r2SCAN+U+rVV10 predicts that Cl8FeOs in Cmcm has a formation energy per atom of -0.72 eV atom⁻¹.

r²SCAN gives LaFeNi4 in Cmmm a formation energy per atom of -0.20 eV atom⁻¹. As measured, LaFeNi4 (CaCu5 type, P6/mmm) has a formation enthalpy of -129.7 kJ/mol (298 K, calorimetry).

r²SCAN predicts that Cs2P2Pt in Pmma has a formation energy per atom of -0.64 eV atom⁻¹.

r²SCAN predicts that Cs2P2Si in Ibam has a formation energy per atom of -0.62 eV atom⁻¹.

GGA-PBE predicts that Ba2GaIr in Amm2 has a formation energy per atom of -0.34 eV atom⁻¹.

GGA-PBEsol gives Cd3La2Sn3 in R-3m a formation energy per atom of -0.50 eV atom⁻¹.

r²SCAN predicts that F6LiNbV in P4_2nm has a formation energy per atom of -3.04 eV atom⁻¹.

r2SCAN+U gives Mn2NaO4 in P2/m a formation energy per atom of -1.97 eV atom⁻¹.

HSE predicts that F6PbSn in R-3 has a formation energy per atom of -2.52 eV atom⁻¹.

GGA-PBE gives rutile chromium(IV) oxide a formation energy per atom of -1.90 eV atom⁻¹. As measured, CrO2 (P42/mnm) has a formation enthalpy of -599 kJ/mol (298 K, thermochemical tables).

r2SCAN+rVV10 gives AgAsSr in P6_3/mmc a formation energy per atom of -0.92 eV atom⁻¹.

r2SCAN+U predicts that CoF4Li in Cc has a formation energy per atom of -2.50 eV atom⁻¹.